* ordered Mg$_{0.5}$Zn$_{0.5}$O (space group P$\bar{6}$m2, no. 187), (0001) plane strained biaxially by -1%: PBEsol on HSE06 bands+SOC electron mobility at 300 K (mean over directions) 178.9 cm²/(V s), electron mobility at 300 K (in the strained plane, on average) 187.5 cm²/(V s), electron mobility at 300 K (normal to the strained plane) 161.7 cm²/(V s)
* Ba$_{3}$I$_{2}$F$_{4}$ (space group I4/mmm, no. 139): r²SCAN density 5.15 g/cm³, energy above competing phases 11 meV/atom, cohesive energy 4.87 eV/atom
* K$_{2}$CdO$_{2}$ (space group I4/mmm, no. 139): GGA-PBE density 3.30 g/cm³, cohesive energy 2.88 eV/atom
* Hf$_{2}$SnN$_{3}$ (space group R$\bar{3}$m, no. 166): r2SCAN+rVV10 volume 14.3 Å³ per atom
* K$_{2}$RuO$_{4}$ (space group P$\bar{3}$m1, no. 164): r²SCAN volume 18.4 Å³ per atom
* BiSCl (space group P$\bar{3}$m1, no. 164): r2SCAN+rVV10 net moment 0.00 μB per atom
* SrCeN$_{2}$ (space group P4/nmm, no. 129): HSE calculated least direct gap 0.98 eV
* AgSiF5 (space group I-4): r²SCAN density 4.14 g/cm³, energy above competing phases 55 meV/atom, cohesive energy 4.44 eV/atom
* CaGaSi (space group P$\bar{6}$m2, no. 187): GGA-PBEsol density 3.67 g/cm³, states at Fermi level 0.30 per eV per atom
* WNb2CN2 (space group P-6m2): r²SCAN volume 10.8 Å³ per atom
* Sc$_{2}$Ni$_{2}$In (space group P4/mbm, no. 127): r²SCAN calculated band gap 0.00 eV
* TaTiC (space group R3m, no. 160): PET-OMat-S (machine-learned potential) lowest optical phonon at the zone centre (negative if imaginary) 202.8 cm⁻¹
* chalcopyrite CuAlSe2 (space group I-42d), +3% biaxial strain in the (001) plane, other dimensions held: PBE+D3 calculated band gap 0.67 eV [experimental value: unstrained CuAlSe2 (chalcopyrite, I-42d): band gap 2.65 eV (110 K, direct)]
* Cs$_{2}$K$_{2}$PdPt (space group P$\bar{6}$m2, no. 187): r²SCAN density 5.05 g/cm³, energy above competing phases 118 meV/atom, cohesive energy 2.12 eV/atom
* Ba$_{3}$N$_{2}$O$_{2}$(OH)$_{4}$ (space group P$\bar{1}$, no. 2): HSE06+D3 energy of formation -1.65 eV per atom
* TaF$_{3}$ (space group P6$_{3}$/mmc, no. 194), non-spin-polarized: r2SCAN+rVV10 density 6.71 g/cm³, cohesive energy 5.08 eV/atom, states at Fermi level 2.097 per eV per atom
* Li$_{6}$NiCl$_{8}$ (space group Fm$\bar{3}$m, no. 225): r2SCAN+rVV10 largest atomic moment 1.61 μB, magnetisation 0.00 T, lead of parallel spins over the best other order -4 meV per magnetic atom
* LuHfNbO$_{6}$ (space group Cm, no. 8): r²SCAN density 8.61 g/cm³, energy above competing phases 101 meV/atom, cohesive energy 7.25 eV/atom
* ZrGeTe4 (space group Cmc21): HSE calculated band gap 0.75 eV [experimental value: optical gap 0.5 eV (roughly, an indirect gap, at room temperature, from a Tauc plot, on bulk flakes)]
* AgAsF6 (space group R-3m): HSE calculated least direct gap 5.34 eV
* PbZnSe$_{2}$ (space group P$\bar{4}$m2, no. 115): DFT-LDA (remark: doubtful: the cell is unstable against strain in DFT) elastic constant C11 64.18 GPa, elastic constant C12 31.09 GPa, elastic constant C13 48.03 GPa, elastic constant C33 82.35 GPa, elastic constant C44 -44.75 GPa
* Pb$_{3}$Br$_{2}$Cl$_{4}$ (space group P2$_{1}$2$_{1}$2$_{1}$, no. 19): r2SCAN+rVV10 volume 26.7 Å³ per atom
* 2H-CuAlO$_{2}$ (space group P6$_{3}$/mmc, no. 194), (0001) plane strained biaxially by +2.4%: r²SCAN static permittivity 9.1 [experimental value: unstrained CuAlO2 (R-3m): static permittivity 9.3 (single crystal, in the basal plane, infrared reflectance and fringe fit)]
* AlBAs2 (space group P-4m2), +2% biaxial strain in the (001) plane, other dimensions held: r²SCAN calculated band gap 0.90 eV
* rhombohedral Sb (space group R-3m), +1% uniaxial strain along [1-100]: PBE+D3(BJ) (remark: doubtful) density of states within about 0.2 eV of the Fermi level 0.090 states/eV per atom
* NaMn2SbTe (space group P3m1): r2SCAN+rVV10 energy of formation -0.51 eV per atom
* HfWN (space group P31m, no. 157), phosphorus substitutional on nitrogen (P$_{\mathrm{N}}$) (site 2 of 2), 1-in-9 replacement: r²SCAN density of states within about 0.4 eV of the Fermi level 0.324 states/eV per atom
* Na$_{2}$AlBS$_{4}$ (space group P2/c, no. 13): r2SCAN+rVV10 lowest optical vibration at Γ 20 cm⁻¹, highest vibration at Γ, with the longitudinal shift 714 cm⁻¹, mean frequency of the polar vibrations 24 cm⁻¹
* ordered InP$_{0.75}$As$_{0.25}$ (space group I$\bar{4}$2m, no. 121): DFT-LDA (remark: without LO-TO splitting) top optical phonon 335 cm⁻¹
* NbOCl$_{3}$ (space group Ama2, no. 40): r²SCAN calculated least direct gap 3.58 eV
* Sc$_{6}$ZrAs$_{3}$ (space group P6$_{3}$mc, no. 186): GGA-PBE volume 21.1 Å³ per atom
* ordered ZnS$_{0.5}$Te$_{0.5}$ (space group P3m1, no. 156): r²SCAN lowest optical phonon at the zone centre (negative if imaginary) 53.19 cm⁻¹